DFT results

rigid-ion Morse (force field) predicts that CaZnZr2O6 (P4/mmm) has an elastic constant C44 of 58.86 GPa, a Poisson's ratio (Hill average) of 0.278, a longitudinal speed of sound in a polycrystal of 8.267 km/s, a transverse speed of sound in a polycrystal of 4.582 km/s and an elastic Debye temperature of 630.1 K. Measurements on AlN (P63mc) find a C44 of 120 GPa (wurtzite, 300 K), a Poisson's ratio of 0.24 (ceramic, 298 K, hot-pressed), a longitudinal speed of sound of 10400 m/s (single crystal, thickness extensional mode), a transverse speed of sound of 6.4 km/s (from the single-crystal elastic constants) and a Debye temperature of 680 °C (wurtzite). PET-OMAD-S (machine-learned potential) gives wurtzite AlN an elastic constant C44 of 104.1 GPa, a Poisson's ratio (Hill average) of 0.248, a longitudinal speed of sound in a polycrystal of 10.36 km/s, a transverse speed of sound in a polycrystal of 5.999 km/s and an elastic Debye temperature of 906.2 K. PET-OMAD-S (machine-learned potential) predicts that minrecordite (CaZnC₂O₆) has an elastic constant C44 of 36.21 GPa, a Poisson's ratio (Hill average) of 0.327, a longitudinal speed of sound in a polycrystal of 6.492 km/s, a transverse speed of sound in a polycrystal of 3.290 km/s and an elastic Debye temperature of 498.9 K. PET-OMAD-S (machine-learned potential) gives HgZnSe2 (R3m) an elastic constant C44 of 18.02 GPa, a Poisson's ratio (Hill average) of 0.340, a longitudinal speed of sound in a polycrystal of 3.423 km/s, a transverse speed of sound in a polycrystal of 1.686 km/s and an elastic Debye temperature of 191.6 K. PET-OMat-S (machine-learned potential) gives ScGa2AlN4 (P-42m) an elastic constant C44 of 100.9 GPa, a Poisson's ratio (Hill average) of 0.294, a longitudinal speed of sound in a polycrystal of 7.581 km/s, a transverse speed of sound in a polycrystal of 4.094 km/s and an elastic Debye temperature of 590.9 K. PET-MAD-S 1.6 (machine-learned potential) predicts that TiMoC (#119) has an elastic constant C44 of 87.22 GPa, a Poisson's ratio (Hill average) of 0.273, a longitudinal speed of sound in a polycrystal of 7.032 km/s, a transverse speed of sound in a polycrystal of 3.931 km/s and an elastic Debye temperature of 556.0 K. PET-OMat-S (machine-learned potential) gives RhPtAgAl3 (P4mm) an elastic constant C44 of 64.93 GPa and a Poisson's ratio (Hill average) of 0.386. GGA-PBEsol gives HgZnSeTe (#160) an elastic constant C44 of 16.11 GPa, a Poisson's ratio (Hill average) of 0.343, a longitudinal speed of sound in a polycrystal of 3.204 km/s, a transverse speed of sound in a polycrystal of 1.566 km/s and an elastic Debye temperature of 171.8 K. PET-OMat-S (machine-learned potential) predicts that CdMgSSe (#156) has an elastic constant C44 of 15.13 GPa, a Poisson's ratio (Hill average) of 0.344, a longitudinal speed of sound in a polycrystal of 4.240 km/s, a transverse speed of sound in a polycrystal of 2.068 km/s and an elastic Debye temperature of 232.3 K. As measured, Cu (Fm-3m) has a C44 of 75.4 GPa (at room temperature, by averaging published measurements, on single crystals), a Poisson's ratio of 0.33 (polycrystal, cast), a longitudinal speed of sound of 4759 m/s (293 K), a transverse speed of sound of 2325 m/s (298 K, annealed) and a Debye temperature of 315 K (fcc). GGA-PBEsol gives fcc Cu an elastic constant C44 of 92.62 GPa, a Poisson's ratio (Hill average) of 0.341, a longitudinal speed of sound in a polycrystal of 5.130 km/s, a transverse speed of sound in a polycrystal of 2.521 km/s and an elastic Debye temperature of 375.2 K. As measured, unstrained AlRu (Pm-3m) has a Poisson's ratio of 0.28 (polycrystal, experimental column of Table 8). MACE-MPA-0 (machine-learned potential) predicts that AlRu (#194) (lattice fixed to that of AlCu) has an elastic constant C44 of 63.26 GPa, a Poisson's ratio (Hill average) of 0.341, a longitudinal speed of sound in a polycrystal of 6.550 km/s, a transverse speed of sound in a polycrystal of 3.216 km/s and an elastic Debye temperature of 451.4 K. MACE-MPA-0 (machine-learned potential) predicts that YGaN₂ (#156) has an elastic constant C44 of 41.43 GPa, a Poisson's ratio (Hill average) of 0.337, a longitudinal speed of sound in a polycrystal of 5.324 km/s, a transverse speed of sound in a polycrystal of 2.643 km/s and an elastic Debye temperature of 355.4 K.